First-principles data

We ran PBE on rock-salt KCl and found that its cell volume per atom is 32.1 Å³/atom. Experimentally, it has a volume of 30.94 Å³/atom (diffraction).

When rock-salt RbI [Fm-3m] is calculated with PBEsol, the cell volume per atom is 48.5 Å³/atom. Experiment gives it a volume of 49.21 Å³/atom (diffraction).

We ran r2SCAN on Ti3O2F [P4/mmm] and found that its cell volume per atom is 11.7 Å³/atom.

We ran PET-OMAD-S (machine-learned potential) on Rb2ClF [P4/mmm] and found that its cell volume per atom is 29.8 Å³/atom.

When SrLaNi3As3O [P4/nmm] is calculated with PBEsol, the cell volume per atom is 17.0 Å³/atom.

We ran PET-MAD-S 1.6+D3(BJ) (machine-learned potential) on cubic Ca3PCl3 (biaxially strained by -3% in the (001) plane) and found that its cell volume per atom is 24.4 Å³/atom. Experiment gives unstrained Ca3PCl3 (Pm-3m) a volume of 26.22 Å³/atom (diffraction).

We ran r2SCAN on KGeOsO5 [C2/c] and found that its cell volume per atom is 13.1 Å³/atom.

We ran PBE+D3(BJ) on ZnS [P63/mmc] and found that its cell volume per atom is 16.2 Å³/atom. Experimentally, ZnS (16-layer polytype, P63mc) has a volume of 19.78 Å³/atom (diffraction).

When SrMg2As2 [P-3m1] is calculated with PBEsol, the cell volume per atom is 24.6 Å³/atom.

We ran PBE on Pb2SbF7 [C2/c] and found that its cell volume per atom is 18.1 Å³/atom.

We ran PET-OMAD-S (machine-learned potential) on L12 LaSn3 and found that its cell volume per atom is 26.6 Å³/atom. Experiment gives it a volume of 27.34 Å³/atom (diffraction).

When Sr5Re2O12 [R-3] is calculated with r2SCAN, the cell volume per atom is 14.3 Å³/atom.

When As3PO2S4 [P-1] is calculated with r2SCAN+D4, the cell volume per atom is 23.2 Å³/atom.

We ran Vashishta (force field) on β-cristobalite SiO2 [I-42d] (biaxially strained by +2% in the (001) plane) and found that its cell volume per atom is 14.9 Å³/atom. As measured, unstrained SiO2 (P3221) has a volume of 12.56 Å³/atom (298 K, diffraction).

When C15 ZrMo2 [Fd-3m] (+1.2% biaxial strain in the (001) plane) is calculated with PET-OMat-S (machine-learned potential), the cell volume per atom is 18.6 Å³/atom. Experimentally, unstrained ZrMo2 (Fd-3m) has a volume of 18.36 Å³/atom (diffraction).

We ran r2SCAN+D4 on C2H2N3Cl [Cmc21] and found that its cell volume per atom is 13.3 Å³/atom.

We ran r2SCAN+rVV10 on CsAlBr4 [Pnma] and found that its cell volume per atom is 36.5 Å³/atom. Experiment gives CsAlBr4 (Pnma) a volume of 38.05 Å³/atom (293 K, diffraction).

When NaPb2Sn [P4/mmm] is calculated with r2SCAN+rVV10, the cell volume per atom is 27.7 Å³/atom.

We ran r2SCAN+rVV10 on Sr2SnF6 [P-1] and found that its cell volume per atom is 16.1 Å³/atom.

When L10 NiCu [P4/mmm] is calculated with PBE, the cell volume per atom is 11.4 Å³/atom.

When D022-TiGa3 [I4/mmm] (+1% biaxial strain in the (001) plane) is calculated with rev-vdW-DF2, the cell volume per atom is 15.8 Å³/atom. Experiment gives unstrained TiGa3 (I4/mmm) a volume of 15.67 Å³/atom (diffraction).

We ran r2SCAN+rVV10 on KBeBO3 [P21] and found that its cell volume per atom is 11.3 Å³/atom.

When KTl2GaF6 [Fm-3m] is calculated with r2SCAN, the cell volume per atom is 16.9 Å³/atom.

When VP2O7 [P1] is calculated with r2SCAN+U, the cell volume per atom is 10.7 Å³/atom. Experimentally, VP2O7 (P21) has a volume of 12.38 Å³/atom (diffraction).